Calculated properties

At the r2SCAN with HSE06 band edges level, Be_{B} in Ra2B5O9I [Pnn2] (site 4c at 0.18 0.3 0.5) (remark: further charges may be stable) shows a ZPL (e⁻ capture at q = 0) of 3.61 eV, a relaxation energy for electron capture in charge state 0 of 1.36 eV, a mean phonon energy of the q → q − 1 electron-capture transition with q = 0 of 96 meV, a classical electron capture barrier for charge state 0 of 0.93 eV, an emission peak energy for radiative electron capture in charge state 0 of 2.25 eV and a PL FWHM (300 K, electron capture, initial charge 0) of 0.87 eV.
According to DD-r2SCANH, Mg3CdTe4 [P-43m] (-0.5% uniaxial strain along [111]) has a calculated minimum direct energy gap of 3.175 eV. In experiments on Mg3CdTe4 (alloy, F-43m), the band gap is 2.8 eV (film).
According to r2SCAN+SOC, AgHg2InTe4 [I-42m] (remark: The undoped crystal's own electrons and holes change the coefficient by 10 μV/K or more up to 10¹⁹ per cm³ at 300 K, up to 10¹⁹ at 600 K and up to 10²⁰ at 900 K, and the second set's often at heavier doping and lower temperature too. Those values, of which some even have their sign reversed, hang on the gap, and on giving electrons and holes the same relaxation time. r2SCAN usually makes a gap too narrow. HSE06 gives these bands a gap of 0.25 eV) has a Seebeck coefficient α at room temperature without doping of -72 μV K⁻¹, a Seebeck coefficient α at 600 K without doping of -64 μV K⁻¹ and a Seebeck coefficient α at 900 K without doping of -58 μV K⁻¹.
At the PET-MAD-S 1.6 (machine-learned potential) level, LuGe2TaO8 [I-4] shows an elastic modulus C44 of 71.43 GPa, a ν_VRH of 0.311, a polycrystalline longitudinal sound velocity of 6.325 km s⁻¹, a S-wave velocity of the polycrystalline material of 3.312 km s⁻¹ and a ΘD (elastic) of 506.2 K.
According to BEEF-vdW, MgPd4Zn2Ga [Cmmm] (remark: doubtful: it includes the strain energy of another functional's geometry) has an energy per atom referenced to the P4/mmm atomic arrangement of -0.574 meV/atom.
At the r2SCAN level, rock-salt TiC [Fm-3m] (remark: metallic, and in good metals electrons carry most of the heat) shows an electronic contribution to the thermal conductivity at room temperature (Wiedemann–Franz law) of 63 W/m-K, a bulk modulus divided by modulus of rigidity of 1.37, a longitudinal sound velocity of 10.3 km s⁻¹, a transverse sound velocity of 6.27 km s⁻¹, an average acoustic velocity of 6.93 km s⁻¹, a TD of 953 K and a minimum lattice contribution to the thermal conductivity of 2.7 W/m-K. In experiments on it, the longitudinal speed of sound is 10.03 km/s (298 K), the transverse speed of sound is 6.1 km/s (ceramic, 96% dense, pulse-echo ultrasonic) and the Debye temperature is 845 K (calorimetric, per gram-atom basis, average or preferred value, low-temperature heat capacity).
At the r2SCAN+U level, MgCrF4 [C2/c] shows a chromium site moment of 3.11 μ_B.
According to HSEsol, In2GaN2As [P3m1] has a lowest optical-branch frequency at the BZ center (negative for an imaginary mode) of 60.17 cm⁻¹.
According to r2SCAN, Cu2CdSnS4 [Pmn21] has a nearest-neighbour bond length d(Cu–S) of 2.30 angstrom, a nearest-neighbour bond length d(Sn–S) of 2.43 angstrom and a nearest-neighbour bond length d(Cd–S) of 2.55 angstrom.
At the r2SCAN level, Co2FeSn3 [Cmmm] (remark: not the ground state; doubtful: it relaxed to a cell whose proportions differ from the given one's by over 8%) shows a B0 of 114 GPa.
According to PBEsol, ZrSnMoO6 [Cm] has a cell volume per atom of 11 Å3/atom.
At the PBEsol level, K3MgCdBiO6 [C2] (remark: doubtful) shows a mh* (harmonic average over directions) of 1.979 mₑ.
According to r2SCAN, MgRh6GeAs3 [P-6m2] has a Fermi-level density of states of 0.45 per eV per atom.
At the r2SCAN level, Pd7Al2Si2 [Imm2] shows a formation energy of -0.7 eV per atom.
At the r2SCAN level, CaAg [Pnma] shows a perceptual lightness L* of 87, an a* of -1, a CIELAB yellow-blue coordinate b* of 1 and a C* of 2.
According to LDA, TiCo2IrSi5 [P3m1] (-1% biaxial strain in the (0001) plane) has a density of electronic states g(E) within roughly 0.2 eV on either side of the Fermi level of 0.571 states/eV per atom.
At the r2SCAN+rVV10 level, MgAl38SiSb40 [P-42m] shows a cell volume per atom of 29 Å3/atom.
According to rVV10, InGaAl4Te6 [Cm] has a CBM effective mass of 0.19 mₑ.
According to r2SCAN, Y3MgSn2 [Cmcm] has a largest atom-resolved magnetic moment of 0.27 μ_B, a spontaneous magnetization of 0.06 T, a modulus of the electron spin polarization P(EF) of 40 % and an energy advantage of parallel spin alignment over the best alternative arrangement of 10 meV per magnetic atom.
According to r2SCAN, Mg3IrO5 [Pmn21] has a mass per unit volume of 6.47 g/cm3, a ΔE vs. competing phases of 77 meV/atom, a cohesive energy of 5.16 eV per atom and a DOS(EF) of 0.19 per eV per atom.
According to r2SCANh, Ca3(BO3)2 [R-3c] has a calculated band-gap energy of 6.6 eV.
According to r2SCAN, RhCu2Al7 [P4/mnc] has a plasma frequency of 3.44 eV, a root-mean-square Fermi velocity of 5.61 ×10⁵ m/s, a ρλ of 25.1 ×10⁻¹⁶ Ω m², a minimum plasma frequency of 2.74 eV, a ħω_p (max) of 3.74 eV and a resistivity–mean free path product along the best axis of 21.8 ×10⁻¹⁶ Ω m².
According to HSE06, O_{i} in CaAl2O4 [P21/m] (remark: further charges may be stable) has a trap level Et − Ev (+/0) of 0.79 eV, a trap depth Ec − Et (+/0) of 6.09 eV, a trap level Et − Ev (0/-) of 2.93 eV, a trap depth Ec − Et (0/-) of 3.95 eV, a trap level Et − Ev (-/2-) of 3.76 eV and a trap depth Ec − Et (-/2-) of 3.12 eV.
According to r2SCAN, LiInF4 [Pbcn] has a conduction-band Fröhlich electron–phonon coupling constant of 4.03, an electron polaron binding energy of 215 meV, an electron polaron effective mass of 1.5 mₑ and an average LO phonon energy of 50 meV.
At the rev-vdW-DF2 level, the TaFePt2(100) surface [I4/mmm] (7.7 Å film) (remark: doubtful: it includes the strain energy of another functional's geometry) shows a specific surface energy of 2.9 J/m^2.
According to PBEsol, Co2Pd2Mn [I4mm] has a total magnetic moment per atom of 1.5 μB per atom.
According to r2SCAN, BaCO3 [P-6c2] has an ε∞ (r2SCAN) of 2.45.
At the r2SCAN+rVV10 level, GdHBrCl [P-3m1] shows an avg. Bader vol. (Gd) of 15.5 Å³, an avg. Bader vol. (H) of 7.3 Å³, an avg. Bader vol. (Br) of 33.0 Å³ and an avg. Bader vol. (Cl) of 29.2 Å³.
At the PET-OMat-S (machine-learned potential) level, HoCsSe2 [R-3m] shows a formation energy of -1.7 eV per atom.
According to HSE06+SOC, p-type carriers in ZnGe2F6 [C2/c] has a thermopower at 600 K for a doping level of 1e+18 cm⁻³ of 667 μV K⁻¹, a thermopower at 600 K for a doping level of 1e+19 cm⁻³ of 469 μV K⁻¹, a thermopower at 600 K for a doping level of 1e+20 cm⁻³ of 274 μV K⁻¹ and a thermopower at 600 K for a doping level of 1e+21 cm⁻³ of 98 μV K⁻¹.
According to r2SCAN+rVV10 shifted to the HSE06 gap, NiC2N2H4S4 [P21/c] has a threshold energy for direct absorption of 1 per micrometer of 3.25 eV, a calculated absorption threshold measured from the band-gap energy of 0.02 eV, a threshold energy for direct absorption of 10 per micrometer of 3.74 eV, a 589 nm absorption coefficient due to k-conserving transitions of 0.00 per μm and a photovoltaic efficiency limit of a 0.5 μm film from direct optical transitions of 2.5 %.
At the PET-MAD-S 1.6 (machine-learned potential) level, SrLa2Al2 [Cmmm] shows a lowest optical-branch frequency at the BZ center (negative for an imaginary mode) of 61.83 cm⁻¹.